gamma-TiCu (space group P4/nmm) | EAM (force field) | V/N: 15 Å³ per atom [experiment: volume = 14.22 Å³/atom (diffraction)]
lead bismuth oxyiodide (space group Cmcm) | rev-vdW-DF2 | mass per unit volume: 8.42 g/cm^3 | formation energy with respect to competing phases: -60 meV/atom